| Formula | Symmetry | Theory | Result | lab value |
|---|---|---|---|---|
| VMoS4 (vanadium molybdenum sulfide) | P-6m2, No. 187 | r²SCAN+rVV10 | transport spin polarization Pt 4 % | - |
| VLi4Te3O12 | P2, No. 3 | r2SCAN | V/N 11.1 Å3/atom | - |
| RbZn4As3 (rubidium zinc arsenide) | P4/mmm, No. 123 | PBEsol | V/N 21.8 Å3/atom | volume = 22.52 Å³/atom (200 K, diffraction) |
| Cu2Lu2O2SeS | P4mm, No. 99 | r2SCAN | energy spacing of the two uppermost valence bands 0.00 eV | - |